DFT results

[r²SCAN with HSE06 band edges] Ag2CuAsO4 (No. 1), nickel substituting for copper (NiCu), growth conditions giving the lowest defect formation energy (remark: further charges may be stable): defect formation energy E^f for a mid-gap Fermi level = 0.61 eV
[r2SCAN] SrRuO3 (Cmmm) (remark: metallic, and in good metals electrons carry most of the heat): Pugh's ratio B/G = 2.09, longitudinal wave velocity = 6.23 km/s, S-wave velocity V_S = 3.37 km/s, mean sound speed = 3.76 km/s, Debye temperature (Θ_D) = 488 K, minimum phonon thermal conductivity = 1.4 W/m·K [experiment: SrRuO3 (Pnma): longitudinal speed of sound = 6.312 km/s (polycrystal, 295 K, experimental column of Table IV), transverse speed of sound = 3.083 km/s (polycrystal, 295 K, experimental column of Table IV); SrRuO3 (orthorhombic distorted perovskite, Pnma): Debye temperature = 368 K (ceramic, calorimetric, thermal relaxation calorimetry)]
[r2SCAN] TaCrMn4 (No. 216): Cr quadrupolar coupling constant C_Q (absolute value) = 2.02 MHz, Cr NQR frequency ν_NQR (highest line) = 1.01 MHz, main component V_zz of the EFG tensor at Mn = -2.26 ×10²¹ V/m², Mn quadrupolar asymmetry parameter η_Q = 0.70, Mn quadrupolar coupling constant C_Q (absolute value) = 18.0 MHz, Mn NQR frequency ν_NQR (highest line) = 5.01 MHz
[r2SCAN] TaV2CrN4 (No. 160), constrained to the TaNb2CrN4 lattice: mean distance to the closest neighbouring atom = 2.122 angstrom, avg. NN distance at the V site (6 neighbors) = 2.178 angstrom
[r²SCAN+rVV10] CaPb (No. 123): density = 7.11 g cm⁻³, formation energy with respect to competing phases = -49 meV atom⁻¹, cohesion energy = 3.32 eV/atom, DOS(E_F) = 0.32 per eV per atom
[r²SCAN+U] LaFe12O19 (P63/mmc): J_s = 0.64 T
[r2SCAN] PtSiS (No. 29), under 5 GPa: lowest zone-center optical phonon frequency (negative if imaginary) = 122.6 cm^-1, mean high-frequency relative permittivity = 13.25, orientationally averaged refractive index in the long-wavelength limit = 3.640
[r2SCAN] NbRhCuIn (F-43m): convex hull distance ΔE_hull = 35 meV atom⁻¹, cohesion energy = 4.81 eV/atom, density = 9.84 g cm⁻³